{"compound": "RhSbSe3", "space_group": "Pnma, No. 62", "method": "r2SCAN", "hole effective mass along the a axis [m_0]": 0.46, "effective hole mass parallel to b [m_0]": 0.56, "effective hole mass along the crystallographic c axis [m_0]": 1.4}
{"compound": "Nb2CrCa2O8", "space_group": "P-1, No. 2", "method": "r2SCAN+U", "⟨q_Bader⟩(Ca) [e]": 1.59, "⟨q_Bader⟩(Cr) [e]": 1.54, "⟨q_Bader⟩(Nb) [e]": 2.80, "⟨q_Bader⟩(O) [e]": -1.29}
{"compound": "MoW2TaB4", "space_group": "Pmm2, No. 25", "method": "r2SCAN", "optical absorption per unit volume of a small spherical particle in water between 400 and 700 nm [μm²/μm³]": 16, "optical absorption per unit volume of a small spherical particle in water between 700 and 1350 nm [μm²/μm³]": 4.0}
{"compound": "La4BiSe3", "space_group": "Pmmm", "method": "r2SCAN+rVV10", "formation enthalpy [eV atom⁻¹]": -2.0}
{"compound": "Fe2KSe3", "space_group": "Cmcm, No. 63", "experiment": "ordered moment 2.1 μB (for Fe, 5 K, neutron powder diffraction)", "method": "r2SCAN", "largest sphere-integrated spin magnetic moment [Bohr magnetons]": 3.19, "energy difference E_non-AM − E_AM between the most stable non-altermagnetic and altermagnetic orders [meV per magnetic atom]": -5.5}
{"compound": "ZnSr2SbN", "space_group": "P2_1/m, No. 11", "method": "r2SCAN+rVV10", "elastic stiffness C11 [GPa]": 99.0, "elastic stiffness C12 [GPa]": 30.2, "elastic stiffness C13 [GPa]": 30.0, "elastic stiffness C22 [GPa]": 127, "elastic stiffness C23 [GPa]": 26.0, "elastic stiffness C33 [GPa]": 80.2}
{"compound": "CuNa2F4", "space_group": "P2_1/c, No. 14", "experiment": "bulk modulus 46.1 GPa (neutron powder diffraction to 5 GPa)", "method": "r2SCAN", "K_0 [GPa]": 54}
{"compound": "TiSiSb", "space_group": "P4/nmm, No. 129", "system": "(100) face, 9.0 Å slab", "method": "r2SCAN+D3(BJ)-ATM", "surface energy σ [J m⁻²]": 1.7}
{"compound": "LaPtCuAl2", "space_group": "P4/nmm", "method": "r2SCAN", "reflectance at 450 nm [%]": 50, "reflectance at 550 nm [%]": 57, "reflectance at 633 nm [%]": 65, "reflectance at 650 nm [%]": 67}
{"compound": "zinc-blende AlP", "space_group": "F-43m", "system": "(110) surface", "method": "HSE06, as a correction to r2SCAN+rVV10", "surface IP_HSE06 [eV]": 6.20, "E_vac − E_C (HSE06) [eV]": 3.92}
{"compound": "Ir2Y2Si", "space_group": "C2/c, No. 15", "method": "r2SCAN", "N(E_F) [per eV per atom]": 0.68}
{"compound": "SnNi2Tb6", "space_group": "Immm, No. 71", "method": "r2SCAN", "formation enthalpy [eV atom⁻¹]": -0.4}
{"compound": "IrNiScSi2", "space_group": "I-4m2, No. 119", "method": "r2SCAN", "shear modulus of elasticity [GPa]": 77.6, "Young's modulus E [GPa]": 202, "negative ratio of transverse to axial strain": 0.30, "density ρ [g cm⁻³]": 7.96, "hydrostatic bulk modulus [GPa]": 166, "A^U": 0.15}
{"compound": "Sn3HgCs2S8", "space_group": "P2_12_12_1, No. 19", "experiment": "volume 30.25 Å³/atom (293 K, diffraction)", "method": "PBE+D3", "volume [Å³ per atom]": 30}
{"compound": "Rh2Mg2Li2B", "space_group": "I4/mmm, No. 139", "method": "r2SCAN", "density ρ [g cm⁻³]": 3.94, "signed distance to the hull of all other phases (positive above) [meV/atom]": 80, "atomisation energy per atom [eV atom⁻¹]": 3.72, "D(E_F) [per eV per atom]": 0.23}
{"compound": "Be2GeSiAs4", "space_group": "I-4, No. 82", "method": "r2SCAN", "volume [Å³ per atom]": 19}
{"compound": "Ta2Nb2C3", "space_group": "C2/m", "method": "r2SCAN", "unscreened intraband plasma energy [eV]": 4.27, "lowest bare plasma energy over all polarisations [eV]": 4.04, "lowest plasmon energy ħω_pl [eV]": 23.48, "solar-weighted absorptance of an optically thick sample [%]": 45, "T_lum (film thickness 10 nm) [%]": 21, "hyperbolic spectral bandwidth Δ(ħω) [eV]": 0.00}
{"compound": "Sr2Si2Se5", "space_group": "P2_1/c, No. 14", "system": "strontium-site vacancy (V_{Sr}), 4e Wyckoff site, (x, y, z) = (0.02, 0.16, 0.47)", "method": "r2SCAN+rVV10 with HSE06 band edges", "remark": "further charges may be stable", "ZPL position for electron capture by a center of charge +1 [eV]": 2.23, "reorganisation energy λ for electron capture by a centre of charge +1 [eV]": 0.67, "mean energy of the phonons coupled to electron capture by a center of charge +1 [meV]": 20, "lower bound on the Huang–Rhys factor S for electron capture in charge state +1": 33.2, "configuration-coordinate crossing-point barrier for electron capture by the +1 charge state [eV]": 0.92, "emission peak energy for radiative electron capture in charge state +1 [eV]": 1.57}
{"compound": "Ag3PO4", "space_group": "C2/c, No. 15", "method": "r2SCAN with spin–orbit coupling", "remark": "The undoped crystal's own electrons and holes change the coefficient by 10 μV/K or more up to 10¹⁸ per cm³ at 600 K and up to 10¹⁹ at 900 K, and the second set's often at heavier doping and lower temperature too. Those values, of which some even have their sign reversed, hang on the gap, and on giving electrons and holes the same relaxation time. r2SCAN usually makes a gap too narrow. HSE06 gives these bands a gap of 1.76 eV", "intrinsic carrier density at 600 K [cm^-3]": 7.7e+16, "intrinsic carrier density at 900 K [cm^-3]": 1.7e+18}
{"compound": "film of P6_3/mmc chromium aluminum carbide (0001) on Pnma Cr3C (001)", "method": "r2SCAN+rVV10", "work of separation per unit area [J m⁻²]": 5.94, "minimum interfacial distance [angstrom]": 2.21, "contact potential difference (CPD) [eV]": 0.32}
{"compound": "HfIn3F7", "space_group": "Cm, No. 8", "system": "hole transport", "method": "HSE06 with spin–orbit coupling", "highest power factor normalised by the relaxation time at 300 K [×10¹⁰ W/(m K² s)]": 18, "highest power factor normalised by the relaxation time at 600 K [×10¹⁰ W/(m K² s)]": 30, "highest power factor normalised by the relaxation time at 900 K [×10¹⁰ W/(m K² s)]": 38}
{"compound": "ZrFeBC", "space_group": "P4/nmm", "method": "r2SCAN", "CIE 1976 lightness": 79, "a* value": -2, "b* value": 6, "C* value in CIELAB color space": 7}
{"compound": "ZrScSr2O6", "space_group": "C2/m, No. 12", "method": "r2SCAN", "remark": "has imaginary modes", "minimum phonon frequency (negative if imaginary) [cm⁻¹]": -68}
{"compound": "CaLiN", "space_group": "Pna2_1, No. 33", "system": "element: Li", "method": "r2SCAN, harmonic", "r2SCAN-calculated lowest optical vibrational frequency at Γ (minus sign for imaginary modes) [cm⁻¹]": 52, "r2SCAN frequency of the highest-lying Γ phonon before the LO-TO correction [cm⁻¹]": 586, "r2SCAN frequency of the softest cell-doubling mode (imaginary shown as negative) [cm⁻¹]": 33, "most negative vibrational frequency with the r2SCAN meta-GGA (0 if all frequencies are real) [cm⁻¹]": 0, "upper limit of the r2SCAN phonon spectrum [cm⁻¹]": 590, "average phonon frequency (r2SCAN) [cm⁻¹]": 327}
{"compound": "α-Al2O3", "space_group": "R-3c", "system": "C on Al's site next to a vacancy of O", "method": "r2SCAN", "remark": "C_Al–v_O(+3) may not be converged; C_Al–v_O can rearrange into a lower defect", "binding energy of the complex for C_{Al} (q = +1) + V_{O} (q = +2) ⇌ (C_{Al}-V_{O}) (q = +3) (positive means attraction) [eV]": 0.49}
{"compound": "NaRaSF", "space_group": "P4/nmm, No. 129", "method": "r2SCAN", "calculated band gap E_g [eV]": 3.6}
{"compound": "NbNaO3", "space_group": "Pna2_1, No. 33", "method": "r2SCAN", "remark": "without LO-TO splitting", "highest phonon wavenumber at q = 0 (without LO–TO splitting) [cm⁻¹]": 915}
{"compound": "calcium ferrite-type Al2MgO4", "system": "(100) face, top layer O, then Al, from the bulk band edges", "method": "r2SCAN", "VBM depth below vacuum [eV]": 5.8}
{"compound": "melt-quenched amorphous Zr0.8Hf0.2O2", "method": "r2SCAN+rVV10", "remark": "a learned potential made the glass; this method failed its lab check; its conductivities tend to be low", "Allen–Feldman thermal conductivity κ_AF at T = 100 K [W m⁻¹ K⁻¹]": 0.474, "Allen–Feldman thermal conductivity κ_AF at T = 150 K [W m⁻¹ K⁻¹]": 0.678, "Allen–Feldman thermal conductivity κ_AF at T = 200 K [W m⁻¹ K⁻¹]": 0.825, "Allen–Feldman thermal conductivity κ_AF at T = 250 K [W m⁻¹ K⁻¹]": 0.927, "Allen–Feldman thermal conductivity κ_AF at T = 400 K [W m⁻¹ K⁻¹]": 1.09, "Allen–Feldman thermal conductivity κ_AF at T = 500 K [W m⁻¹ K⁻¹]": 1.14}
{"compound": "Bi2Sr2Se7", "space_group": "Imma, No. 74", "method": "PBEsol", "DOS near E_F (about ±0.4 eV) [states/eV per atom]": 0.280}
{"compound": "Sr3Sb2P", "space_group": "P-62m, No. 189", "system": "lattice fixed to that of Ba3Sb2P", "method": "r2SCAN", "calculated band gap E_g [eV]": 0.2}
{"compound": "CaPt5Sb", "space_group": "P-1", "system": "neutral Ca-on-Pt antisite (12-fold site), 42-atom cell", "method": "vdW-DF-C09", "DOS near E_F (about ±0.4 eV) [states/eV per atom]": 0.516}